Simulation summary

tetragonal PdAu₂InSb₂ (space group P4̄m2, No. 115) was studied in GGA-PBEsol (remark: without LO-TO splitting), where its highest Γ-point phonon frequency equals 160 cm-1. Within MACE-MPA-0 (machine-learned potential), tetragonal BaCu₂GeS₄ (space group I4̄2m, No. 121) (remark: without LO-TO splitting) is found to have a highest Γ-point phonon frequency of 355 cm-1. Ta2AlC MAX phase (space group P63/mmc) was studied in vdW-DF2 (remark: without LO-TO splitting), where its highest Γ-point phonon frequency equals 603 cm-1. Within GGA-PBEsol, tetragonal VPd₆In (space group P4/mmm, No. 123) (remark: without LO-TO splitting) is found to have a highest Γ-point phonon frequency of 232 cm-1. As measured, KTaO3 (Pm-3m) has a highest zone-centre phonon of 543 cm⁻¹ (powder, 300 K, infrared reflectivity). KTaO3 (space group Pm-3m) was studied in HSE (remark: without LO-TO splitting), where its highest Γ-point phonon frequency equals 529 cm-1. Cs3K2AuSb2 (space group R-3m) (-1.2% biaxial strain in the (0001) plane) was studied in GGA-PBEsol (remark: without LO-TO splitting), where its highest Γ-point phonon frequency equals 163 cm-1. Within r²SCAN, monoclinic Na₂Cr₂US₆ (space group C2/m, No. 12) (remark: has imaginary modes; without LO-TO splitting) is found to have a highest Γ-point phonon frequency of 334 cm-1. Within HSEsol, tetragonal AgCuAl₂ (space group I4̄m2, No. 119) (remark: without LO-TO splitting) is found to have a highest Γ-point phonon frequency of 316 cm-1. monoclinic Ag₃GeF₇ (space group Cm, No. 8) was studied in r²SCAN (remark: without LO-TO splitting), where its highest Γ-point phonon frequency equals 615 cm-1. triclinic CaMg₃Ta₂N₆ (space group P1, No. 1) was studied in GGA-PBEsol (remark: without LO-TO splitting), where its highest Γ-point phonon frequency equals 866 cm-1. trigonal CuLuSe₂ (space group P3m1, No. 156) (in the CuGaSe₂ lattice) was studied in HSE (remark: without LO-TO splitting), where its highest Γ-point phonon frequency equals 238 cm-1. cubic HgO₂ (space group Pa3̄, No. 205) was studied in r²SCAN (remark: without LO-TO splitting), where its highest Γ-point phonon frequency equals 809 cm-1.